{"compound": "O6 Pb2 Sc1 Ta1", "space_group": "P4/mmm, #123", "method": "SevenNet-0 (machine-learned potential)", "remark": "without LO-TO splitting", "highest zone-center phonon [cm⁻¹]": 735, "lab value": "O6 Pb2 Sc1 Ta1 (Fm-3m): highest zone-centre phonon 823 cm⁻¹ (single crystal, Raman scattering)"}
{"compound": "C4 Gd1", "space_group": "C2/m, #12", "method": "DFT-r2SCAN", "magnetic moment [μB per atom]": 0.00}
{"compound": "Li2 O4 W1", "space_group": "P21/c, #14", "method": "DFT-r2SCAN", "density [g/cm³]": 5.96, "energy above competing phases [meV/atom]": 51, "cohesive energy [eV/atom]": 5.58}
{"compound": "Co4 Ni1 Pt1", "space_group": "P-6, #174", "method": "DFT-PBE", "volume [Å³ per atom]": 11.8}
{"compound": "BN", "space_group": "P-6m2", "system": "-1% biaxial strain in the (0001) plane", "method": "rev-vdW-DF2", "remark": "doubtful", "lattice constant c [Å]": 6.520, "lab value": "unstrained BN (α-BN, graphite type, P-6m2): a = 2.504, c = 6.674 Å"}
{"compound": "LuCoSi3", "space_group": "Cmmm", "method": "DFT-r2SCAN", "density [g/cm³]": 6.77, "cohesive energy [eV/atom]": 5.21, "states at Fermi level [per eV per atom]": 0.437}
{"compound": "ordered NTe0.5S1.5", "space_group": "Pnma, #62", "method": "r2SCAN+D4", "formation energy [eV per atom]": 0.49}
{"compound": "Ta1 W2 (001)", "space_group": "Fmmm, #69", "system": "d_slab = 20.3 Å", "method": "PW91", "density of states within about 0.2 eV of the Fermi level [states/eV per atom]": 0.546}